Compound  Space group  Case  Theory  Remark  Result  measured
CrZr31O15N33  P1  -  r2SCAN meta-GGA  -  ρ 5.74 g/cm3  -
AgYScAl  F-43m, No. 216  on the lattice of MgYScAl  WC  -  calculated energy band gap 0.0 eV  -
Li3PaI7  Cm  -  r2SCAN+rVV10  -  conduction-band effective mass 18.00 m0  -
CsRb2KH4  Cmmm  -  DFT-LDA  -  calculated energy band gap 1.7 eV  -
Ta2O3(TeO3)2  P21/c, No. 14  interstitial O (O_i), in the growth that favours it most  r2SCAN with HSE06 band edges  further charges may be stable  energy of formation for net charge 0 with the electron chemical potential at the VBM 2.83 eV; energy of formation for net charge -2 with the electron chemical potential at the VBM 6.77 eV  -
Ca3EuPt2Si6  P6/mmm, No. 191  -  r2SCAN meta-GGA  -  calculated fundamental gap including spin–orbit effects 0.00 eV  -
NaInNpBr6  P-31c  -  r2SCAN+rVV10  -  effective DOS Nv (T = 300 K) 9.1e+18 cm^-3; ΔE to next VB (same spin) 0.46 eV; E_VBM − E_VBM(opposite spin) 0.13 eV  -
K2FeF5  C2/m, No. 12  -  r2SCAN+U  -  elastic tensor component C46 0.8 GPa  -
Hg2ZnO2(SeO4)  P-1  -  r2SCAN meta-GGA  -  per-atom electron population of the occupied Hg(5d) states 9.7; occupied Hg 5d band center relative to the valence band maximum -5.24 eV; per-atom electron population of the occupied Zn(3d) states 9.9; occupied Zn 3d band center relative to the valence band maximum -4.20 eV; per-atom electron population of the occupied Se(4p) states 1.4; occupied Se 4p band center relative to the valence band maximum -5.93 eV  -
Pd4Au  Immm, No. 71  -  r2SCAN meta-GGA  -  unscreened Drude ħω_p 5.56 eV; smallest principal value of unscreened ħω_p 5.27 eV; −Re(ε)/Im(ε) at a wavelength of 633 nm 0.79; solar absorptance at zero transmittance 27 %; visible light transmittance of a 10 nm film 25 %; width of the energy range where the principal components of Re ε differ in sign 0.00 eV  -
Ni5GaP  P4/mmm, No. 123  -  r2SCAN meta-GGA  metallic, and in good metals electrons carry most of the heat  ratio of bulk to shear moduli (K/G) 2.09; longitudinal elastic wave velocity (vl) 6.40 km s⁻¹; shear-wave speed cs 3.46 km s⁻¹; mean sound speed 3.86 km s⁻¹; Debye temperature TD 513 K; amorphous limit of the lattice thermal conductivity 1.5 W/mK  -
MnCu3Au4  Pmma  -  r2SCAN meta-GGA  -  intraband plasma frequency 6.33 eV; rms electron group velocity at EF 9.04 ×10⁵ m/s; ρ·λ 12.3 ×10⁻¹⁶ Ω m²; minimum plasma frequency 6.16 eV; maximum plasma frequency 6.44 eV; resistivity scaling figure of merit ρλ for the best axis 11.3 ×10⁻¹⁶ Ω m²  -
La4AsSe3  Pm-3m, No. 221  -  r2SCAN+rVV10  -  principal component of the electric field gradient at the arsenic site 0.00 ×10²¹ V/m²; principal component of the electric field gradient at the selenium site 1.02 ×10²¹ V/m²; asymmetry parameter of the electric field gradient at Se 0.00  -
CuAgHgSnSe2Te2  C2, No. 5  +1.6% biaxial strain in the (010) plane, other dimensions held  r2SCAN meta-GGA  without LO-TO splitting  highest-frequency Γ mode without LO–TO splitting 195 1/cm  -
Sc2TaNbGe2  P-4m2  -  r2SCAN meta-GGA  -  principal component of the electric field gradient at the scandium site -2.68 ×10²¹ V/m²; asymmetry parameter of the electric field gradient at Sc 0.03; Sc quadrupolar coupling constant CQ (absolute value) 14.3 MHz; highest Sc NQR frequency 3.06 MHz; principal component of the electric field gradient at the tantalum site 5.77 ×10²¹ V/m²; asymmetry parameter of the electric field gradient at Ta 0.00  -
Pb3Si4C2Ge5  R3m, No. 160  on the lattice of Sn3Si4C2Ge5  r2SCAN meta-GGA  doubtful: the result may have an error that comes from the set-up or the analysis  mean first-shell distance ⟨R⟩ for the Pb site 2.457 angstrom  -
W5Ti3  P-4m2, No. 115  -  r2SCAN meta-GGA  -  ρ 13.66 g/cm3; mean nearest-neighbour (NN) spacing 2.595 angstrom; lattice constant a 5.065 angstrom; unit cell dimension c 5.035 angstrom; mean first-shell distance ⟨R⟩ for the Ti site 2.868 angstrom  -
YBeF5  C2/c, No. 15  -  r2SCAN meta-GGA  -  effective electron mass at 13° to the ab-plane normal 0.64 m0; electron effective mass perpendicular to that direction 0.65 m0  -
Na6AlF12  R-3, No. 148  -  r2SCAN shifted to the HSE06 gap  -  long-wavelength index of refraction 1.43; ε∞ 2.04; real part of the complex refractive index at 589 nm 1.46; optical anisotropy Δn in the long-wavelength limit 0.004; birefringence value (Δn) at λ = 589 nm 0.008; Vd 15  -
MgHfAuZn  F-43m, No. 216  -  MS-PBEl  -  density of states within about 0.2 eV of the Fermi energy 0.354 states/eV per atom; average Fermi velocity 6.977 10⁵ m/s  -
LiAlCr4S8  F-43m, No. 216  -  r2SCAN meta-GGA  -  asymmetry parameter of the electric field gradient at Cr 0.34; Cr quadrupolar coupling constant CQ (absolute value) 2.05 MHz; highest Cr NQR frequency 1.04 MHz  -
GdNi2O4  C2/c  -  r2SCAN+U  -  average spin moment ms per Gd site including the moments it induces 7 Bohr magnetons  -
La2ZrAu3Al4  P-4m2, No. 115  -  r2SCAN meta-GGA  -  per-atom electron population of the occupied La(5d) states 2.2; band center ε_5d − EF of occupied La states -2.07 eV; per-atom electron population of the occupied La(4f) states 0.2; band center ε_4f − EF of occupied La states -1.47 eV; per-atom electron population of the occupied Zr(4d) states 3.1; band center ε_4d − EF of occupied Zr states -1.46 eV  -
YFe4P12  Im-3, No. 204  -  r2SCAN meta-GGA  -  rms Fermi velocity 1.73 10⁵ m/s  -
rocksalt MgO  -  complex of a substitutional Ga impurity at the Mg site and a substitutional Ga impurity at the Mg site (GaMg–GaMg)  HSE06 hybrid DFT  -  binding energy of the complex (EF at the VBM, isolated defects minus complex) -0.43 eV; binding energy of the complex (EF at midgap, isolated defects minus complex) -0.43 eV; binding energy of the complex (EF at the CBM, isolated defects minus complex) -0.12 eV; binding energy of the complex (neutral defects, isolated defects minus complex) 0.88 eV  -
AgTaS3  Cmcm, No. 63  substitutional P impurity at the S site (PS), site 8f at 0 0.33 0.57, in the growth that favours it most  r2SCAN with HSE06 band edges  further charges may be stable  energy of formation for net charge +2 with the electron chemical potential at the VBM 2.51 eV; energy of formation for net charge +1 with the electron chemical potential at the VBM 1.76 eV; energy of formation for net charge -1 with the electron chemical potential at the VBM 2.43 eV  -
Cu2Cr3HfSe8  R-3m, No. 166  -  r2SCAN meta-GGA  -  band center ε_4p − EF of occupied Se states -3.06 eV  -
LaAsTe  P4/nmm, No. 129  -  r2SCAN+rVV10  -  intraband plasma frequency 4.68 eV; rms electron group velocity at EF 9.04 ×10⁵ m/s; ρ·λ 22.4 ×10⁻¹⁶ Ω m²; minimum plasma frequency 2.20 eV; maximum plasma frequency 5.51 eV; resistivity scaling figure of merit ρλ for the best axis 17.3 ×10⁻¹⁶ Ω m²  -
CdZn3S3Te  P3m1, No. 156  at 0.5 GPa  r2SCAN meta-GGA  without LO-TO splitting  highest-frequency Γ mode without LO–TO splitting 336 1/cm  -
C17H10AgF5N4O2  P-1, No. 2  -  HSE06 hybrid DFT  -  calculated energy band gap 2.8 eV  -
Y2MgAl3  P63/mmc, No. 194  -  r2SCAN meta-GGA  -  interband ε2 at 0.5 eV 48; interband ε2 at 0.75 eV 42; interband ε2 at 1 eV 28; interband ε2 at 1.25 eV 22; interband ε2 at 1.5 eV 24; interband ε2 at 2 eV 24  -
NaOH  P21/m, No. 11  -  r2SCAN+rVV10  -  mean atomic volume 10 Å³ per atom  volume = 10.98 Å³/atom (diffraction)